Computed values

monoclinic TiNb3Mo in Cm, no. 8 / r2SCAN meta-GGA (remark: metallic, and in good metals electrons carry most of the heat) / B/G ratio: 4.00 / speed of longitudinal sound waves: 5.37 km s⁻¹ / speed of sound (transverse waves): 2.33 km s⁻¹ / average elastic wave velocity v_m: 2.63 km s⁻¹ / Debye characteristic temperature: 303 K / minimum lattice thermal conductivity κ_min: 0.84 W/(m·K)
tetragonal YPt2Au in I4/mmm, no. 139 / r2SCAN meta-GGA (remark: metallic, and in good metals electrons carry most of the heat) / B/G ratio: 2.55 / speed of longitudinal sound waves: 3.95 km s⁻¹ / speed of sound (transverse waves): 2.00 km s⁻¹ / average elastic wave velocity v_m: 2.24 km s⁻¹ / Debye characteristic temperature: 255 K / minimum lattice thermal conductivity κ_min: 0.64 W/(m·K)
tetragonal Sc5Co2Au in I4/mcm, no. 140 / r2SCAN meta-GGA (remark: metallic, and in good metals electrons carry most of the heat) / B/G ratio: 6.09 / speed of longitudinal sound waves: 4.17 km s⁻¹ / speed of sound (transverse waves): 1.53 km s⁻¹ / average elastic wave velocity v_m: 1.74 km s⁻¹ / Debye characteristic temperature: 194 K / minimum lattice thermal conductivity κ_min: 0.57 W/(m·K)
tetragonal pentavanadium trisilicide in I4/mcm, no. 140 / r2SCAN meta-GGA (remark: metallic, and in good metals electrons carry most of the heat) / B/G ratio: 1.50 / speed of longitudinal sound waves: 8.41 km s⁻¹ / speed of sound (transverse waves): 4.99 km s⁻¹ / average elastic wave velocity v_m: 5.53 km s⁻¹ / Debye characteristic temperature: 700 K / minimum lattice thermal conductivity κ_min: 1.9 W/(m·K) [experimental value: longitudinal speed of sound 7.818 km/s (ultrasonic), transverse speed of sound 4.38 km/s (ultrasonic); V5Si3 (I4/mcm): Debye temperature 345 K (film, from parallel-resistor fit to resistivity curve, Bloch-Grüneisen resistivity fit)]
trigonal ordered Ba0.5Ca0.5Fe2O4 in P-31m, no. 162 / r²SCAN+U / B/G ratio: 2.50 / speed of longitudinal sound waves: 5.95 km s⁻¹ / speed of sound (transverse waves): 3.04 km s⁻¹ / average elastic wave velocity v_m: 3.40 km s⁻¹ / Debye characteristic temperature: 421 K / minimum lattice thermal conductivity κ_min: 1.2 W/(m·K)
Y2Pd6As3 in P-62m / r2SCAN meta-GGA (remark: metallic, and in good metals electrons carry most of the heat) / B/G ratio: 3.50 / speed of longitudinal sound waves: 4.49 km s⁻¹ / speed of sound (transverse waves): 2.04 km s⁻¹ / average elastic wave velocity v_m: 2.30 km s⁻¹ / Debye characteristic temperature: 260 K / minimum lattice thermal conductivity κ_min: 0.69 W/(m·K)
tetragonal Ca2CoIr3Ga4 in P-4m2, no. 115 / r2SCAN meta-GGA (remark: metallic, and in good metals electrons carry most of the heat) / B/G ratio: 4.45 / speed of longitudinal sound waves: 4.03 km s⁻¹ / speed of sound (transverse waves): 1.68 km s⁻¹ / average elastic wave velocity v_m: 1.90 km s⁻¹ / Debye characteristic temperature: 216 K / minimum lattice thermal conductivity κ_min: 0.60 W/(m·K)
Sn2IF3 in C2221 / r2SCAN meta-GGA / B/G ratio: 1.50 / speed of longitudinal sound waves: 2.24 km s⁻¹ / speed of sound (transverse waves): 1.33 km s⁻¹ / average elastic wave velocity v_m: 1.48 km s⁻¹ / Debye characteristic temperature: 154 K / minimum lattice thermal conductivity κ_min: 0.33 W/(m·K)
RuCu3Al4 in P4/mmm / r2SCAN meta-GGA (remark: metallic, and in good metals electrons carry most of the heat) / B/G ratio: 2.47 / speed of longitudinal sound waves: 6.13 km s⁻¹ / speed of sound (transverse waves): 3.15 km s⁻¹ / average elastic wave velocity v_m: 3.52 km s⁻¹ / Debye characteristic temperature: 446 K / minimum lattice thermal conductivity κ_min: 1.3 W/(m·K)
Sr4Rh2ZrO9 in P321 / r2SCAN meta-GGA / B/G ratio: 2.13 / speed of longitudinal sound waves: 5.52 km s⁻¹ / speed of sound (transverse waves): 2.97 km s⁻¹ / average elastic wave velocity v_m: 3.31 km s⁻¹ / Debye characteristic temperature: 411 K / minimum lattice thermal conductivity κ_min: 1.1 W/(m·K)
triclinic C7H7NO3 in P-1, no. 2 / r²SCAN+rVV10 / B/G ratio: 2.30 / speed of longitudinal sound waves: 4.16 km s⁻¹ / speed of sound (transverse waves): 2.18 km s⁻¹ / average elastic wave velocity v_m: 2.44 km s⁻¹ / Debye characteristic temperature: 353 K / minimum lattice thermal conductivity κ_min: 1.1 W/(m·K)
tetragonal Pt7InAs2 in I4/mmm, no. 139 / r2SCAN meta-GGA (remark: metallic, and in good metals electrons carry most of the heat) / B/G ratio: 3.39 / speed of longitudinal sound waves: 4.12 km s⁻¹ / speed of sound (transverse waves): 1.90 km s⁻¹ / average elastic wave velocity v_m: 2.14 km s⁻¹ / Debye characteristic temperature: 249 K / minimum lattice thermal conductivity κ_min: 0.67 W/(m·K)
triclinic NiAu2(CN)8·8H2O in P-1, no. 2 / r²SCAN+rVV10 / B/G ratio: 2.44 / speed of longitudinal sound waves: 3.51 km s⁻¹ / speed of sound (transverse waves): 1.81 km s⁻¹ / average elastic wave velocity v_m: 2.03 km s⁻¹ / Debye characteristic temperature: 266 K / minimum lattice thermal conductivity κ_min: 0.77 W/(m·K)
cubic MgNiRhSn in F-43m, no. 216 / r2SCAN meta-GGA (remark: metallic, and in good metals electrons carry most of the heat) / B/G ratio: 5.20 / speed of longitudinal sound waves: 4.66 km s⁻¹ / speed of sound (transverse waves): 1.82 km s⁻¹ / average elastic wave velocity v_m: 2.07 km s⁻¹ / Debye characteristic temperature: 249 K / minimum lattice thermal conductivity κ_min: 0.76 W/(m·K)
tetragonal YSc2Al3 in P4/mmm, no. 123 / r2SCAN meta-GGA (remark: metallic, and in good metals electrons carry most of the heat) / B/G ratio: 1.70 / speed of longitudinal sound waves: 6.18 km s⁻¹ / speed of sound (transverse waves): 3.55 km s⁻¹ / average elastic wave velocity v_m: 3.94 km s⁻¹ / Debye characteristic temperature: 429 K / minimum lattice thermal conductivity κ_min: 0.99 W/(m·K)
tetragonal ScMg2Rh in I4/mmm, no. 139 / r2SCAN meta-GGA (remark: metallic, and in good metals electrons carry most of the heat) / B/G ratio: 1.70 / speed of longitudinal sound waves: 5.35 km s⁻¹ / speed of sound (transverse waves): 3.07 km s⁻¹ / average elastic wave velocity v_m: 3.41 km s⁻¹ / Debye characteristic temperature: 379 K / minimum lattice thermal conductivity κ_min: 0.89 W/(m·K)